Formula, Space group, Theory, Remark, Result, measured
InO5RuSr, No. 15, r2SCAN, -, largest atomic moment 1.56 μB; magnetisation 0.00 T; lead of parallel spins over the best other order -151 meV per magnetic atom, -
Cr8O21, No. 2, r2SCAN+U, -, largest atomic moment 2.27 μB; magnetisation 0.00 T; lead of parallel spins over the best other order -15 meV per magnetic atom, -
O5Sr2V2, No. 40, r2SCAN+U, the magnetic order is undecided, largest atomic moment 1.47 μB; magnetisation 0.19 T; lead of parallel spins over the best other order -25 meV per magnetic atom, -
orthorhombic GdO3Ti, -, r2SCAN+U, -, largest atomic moment 6.83 μB; magnetisation 1.18 T; lead of parallel spins over the best other order -25 meV per magnetic atom, "saturation moment per atom = 1.216 μB (single crystal, 5 K, vibrating-sample magnetometry at 9 T)"
BaMnSc2S5, Cmcm, r2SCAN, -, largest atomic moment 3.90 μB; magnetisation 0.00 T; lead of parallel spins over the best other order -82 meV per magnetic atom, -
IrO6YZr, No. 29, HSE06, -, largest atomic moment 0.67 μB; magnetisation 0.00 T; lead of parallel spins over the best other order -39 meV per magnetic atom, -
Co8Ga7Sc17, No. 225, r2SCAN, -, largest atomic moment 1.66 μB; magnetisation 0.00 T; size of the spin polarisation at Fermi level 0.00 %; lead of parallel spins over the best other order -6 meV per magnetic atom, -
FeO6Sn2Zn, No. 1, r2SCAN+U, the magnetic order is undecided, largest atomic moment 3.41 μB; magnetisation 0.00 T; lead of parallel spins over the best other order -1 meV per magnetic atom, -
ordered Zr0.75Ti0.25Fe2, No. 160, r2SCAN, -, largest atomic moment 2.53 μB; magnetisation 0.94 T; size of the spin polarisation at Fermi level 4 %, -
Ba2FeMnO12SbSr2W, No. 77, r2SCAN, -, largest atomic moment 3.97 μB; magnetisation 0.00 T; lead of parallel spins over the best other order -144 meV per magnetic atom, -
BiO6OsTi, No. 4, HSE06, -, largest atomic moment 1.31 μB; magnetisation 0.00 T; lead of parallel spins over the best other order -54 meV per magnetic atom, -
Bi2O6Os, No. 15, r2SCAN, -, largest atomic moment 0.45 μB; magnetisation 0.00 T; size of the spin polarisation at Fermi level 0.00 %; lead of parallel spins over the best other order -5 meV per magnetic atom, -
BaLaO, P4/nmm, r2SCAN+rVV10, the magnetic order is undecided, largest atomic moment 0.14 μB; magnetisation 0.07 T; size of the spin polarisation at Fermi level 16 %, -
HfNi5, No. 216, r2SCAN+rVV10, -, largest atomic moment 0.63 μB; magnetisation 0.24 T; size of the spin polarisation at Fermi level 57 %; lead of parallel spins over the best other order 51 meV per magnetic atom, -
CaNi7O12, No. 204, r2SCAN, -, largest atomic moment 0.86 μB; magnetisation 0.39 T; size of the spin polarisation at Fermi level 100 %; lead of parallel spins over the best other order 7 meV per magnetic atom, -
Co3Fe13, No. 123, r2SCAN, -, largest atomic moment 2.84 μB; magnetisation 2.52 T; size of the spin polarisation at Fermi level 47 %; lead of parallel spins over the best other order 195 meV per magnetic atom, -
Ga3PdU2, No. 8, r2SCAN, -, largest atomic moment 2.50 μB; magnetisation 0.00 T; size of the spin polarisation at Fermi level 0.00 %; lead of parallel spins over the best other order -24 meV per magnetic atom, -
GeO6W2, No. 26, r2SCAN, the magnetic order is undecided, largest atomic moment 0.09 μB; magnetisation 0.04 T; size of the spin polarisation at Fermi level 45 %; lead of parallel spins over the best other order 2 meV per magnetic atom, -
C3Cr4N, No. 187, r2SCAN, the magnetic order is undecided, largest atomic moment 0.07 μB; magnetisation 0.00 T; size of the spin polarisation at Fermi level 0.00 %; lead of parallel spins over the best other order -0.8 meV per magnetic atom, -
B2Cd2F14Fe, No. 2, HSEsol, the magnetic order is undecided, largest atomic moment 3.23 μB; magnetisation 0.18 T, -
Cu2FeSe4Si, No. 121, r2SCAN, -, largest atomic moment 3.28 μB; magnetisation 0.00 T; lead of parallel spins over the best other order -15 meV per magnetic atom, -
Fe4AlGe, F-43m, r2SCAN, -, largest atomic moment 2.69 μB; magnetisation 1.50 T; size of the spin polarisation at Fermi level 14 %; lead of parallel spins over the best other order 65 meV per magnetic atom, -
CsCl-type CoSc, -, r2SCAN, -, largest atomic moment 1.18 μB; magnetisation 0.00 T; size of the spin polarisation at Fermi level 0.00 %, -
Lu8Al4C9, P2/m, r2SCAN, the magnetic order is undecided, largest atomic moment 0.03 μB; magnetisation 0.03 T; size of the spin polarisation at Fermi level 43 %, -